Computed values

1. GdCuSi (space group P6_3/mmc, hexagonal): r2SCAN magnetisation 1.46 T, spin polarisation at Fermi level 55 %; vs observed: GdCuSi (AlB2 type, P6/mmm): saturation moment per atom = 2.3 μB
2. KLiPuBr5 (space group C2/c, monoclinic): r²SCAN+U magnetisation 0.20 T
3. BiTi4S8 (space group F-43m, cubic): r2SCAN magnetisation 0.12 T, spin polarisation at Fermi level 100 %
4. Fe5Ni2Ir (space group I4/mmm): r2SCAN magnetisation 2.07 T, spin polarisation at Fermi level -64 %
5. Sr6Ga5 (space group Immm, orthorhombic): r2SCAN magnetisation 0.034 T, spin polarisation at Fermi level -76 %
6. Li2V(CO3)(PO4) (space group P21): r²SCAN+U magnetisation 0.18 T
7. Ti3Nb3Au (space group P-1): r2SCAN magnetisation 0.060 T, spin polarisation at Fermi level 8 %
8. Cr2Mn3Ga (space group P4/mmm): r2SCAN magnetisation 0.66 T, spin polarisation at Fermi level -14 %
9. SrBiPtO6 (space group P312, trigonal): r2SCAN magnetisation 0.086 T, spin polarisation at Fermi level -99 %
10. RbCaUBr6 (space group P-31c, trigonal): r²SCAN+U magnetisation 0.096 T
11. Cu3Mn4O12 (space group Im-3, cubic): r²SCAN+U magnetisation 0.047 T, spin polarisation at Fermi level 62 %
12. CoNi (space group I4_1/amd, tetragonal): r2SCAN magnetisation 1.40 T, spin polarisation at Fermi level -65 %; vs observed: CoNi (alloy, Fm-3m): saturation moment per atom = 1.235 μB (magnetic induction)